First-principles data

trigonal CoIr2In3 [P-3m1] was studied in PET-OMat-S (machine-learned potential), where its VRH shear modulus G equals 35.81 GPa, its E_VRH equals 99.58 GPa, its single-crystal elastic constant C11 equals 228.1 GPa, its single-crystal elastic constant C12 equals 123.7 GPa, its single-crystal elastic constant C13 equals 102.6 GPa and its single-crystal elastic constant C33 equals 251.1 GPa. Within r²SCAN+rVV10, rhombohedral K3LiCe3S8 [R-3m] is found to have an occupation n_3p per K atom of 6.0, a potassium 3p band centre (filled states only, valence band top at zero) of -12.98 eV, an occupation n_5d per Ce atom of 2.1, an occupation n_4f per Ce atom of 1.0, a cerium 4f band centre (filled states only, valence band top at zero) of -0.85 eV and an occupation n_3p per S atom of 4.7. orthorhombic Zr2PtCu [Amm2] was studied in r2SCAN, where its K0 equals 150 GPa. Within r2SCAN, orthorhombic Hf3Rh4Si4 [Immm] is found to have a K0 of 206 GPa. monoclinic BaMnGe2S6 [C2/c] was studied in r2SCAN, where its Mn quadrupolar coupling constant CQ (absolute value) equals 19.6 MHz, its highest Mn NQR frequency equals 5.77 MHz, its EFG Vzz (Ge) equals -8.87 ×10²¹ V/m², its EFG asymmetry parameter η at the Ge site equals 0.69, its Ge quadrupolar coupling constant CQ (absolute value) equals 42.0 MHz and its highest Ge NQR frequency equals 6.73 MHz. Within r2SCAN, hexagonal SrNiO3 [P63mc] is found to have a formation energy from the elements of -1.96 eV/atom. hexagonal VIrCo [P63/mmc] (-1.5% isotropic strain within the (0001) plane) was studied in r2SCAN, where its average volume per atom equals 12.0 A^3/atom. Within r²SCAN+rVV10, Nb2Se3 [C2/m] is found to have an average volume per atom of 22.5 A^3/atom. Experiment gives Nb2Se3 (P21/m) a volume of 20.02 Å³/atom (diffraction). Within r²SCAN+rVV10, tetragonal K4La6OsI14 [P4/mnc] is found to have an occupation n_3p per K atom of 6.0, an EF-referenced center of mass of the occupied K 3p partial DOS of -15.85 eV, an occupation n_5d per La atom of 2.0, an occupation n_4f per La atom of 0.2, an EF-referenced center of mass of the occupied La 4f partial DOS of -2.76 eV and an occupation n_5d per Os atom of 6.8. Within PET-MAD-S 1.6 (machine-learned potential), tetragonal MgCdPb2P4 [I-4] is found to have a lowest zone-center optical phonon frequency (negative if imaginary) of 55.99 cm⁻¹, a directionally averaged lattice thermal conductivity κL at room temperature of 11.21 W m⁻¹ K⁻¹, a lattice thermal conductivity perpendicular to the c axis at room temperature of 11.32 W m⁻¹ K⁻¹, a c-axis component of the lattice thermal conductivity tensor at room temperature of 10.98 W m⁻¹ K⁻¹ and an orientation-averaged phonon thermal conductivity at room temperature for isotopically pure material of 11.41 W m⁻¹ K⁻¹. orthorhombic InAlO3 [Pnma] was studied in r²SCAN shifted to the HSE06 gap, where its refractive index na at 589 nm equals 1.96, its b-axis refractive index at 589 nm equals 1.95 and its real part of the refractive index for E ∥ c at 589 nm equals 1.97. Cd3Hg2SSe4 [R3m] was studied in r2SCAN, where its lowest zone-center optical phonon frequency (negative if imaginary) equals 17.80 cm⁻¹.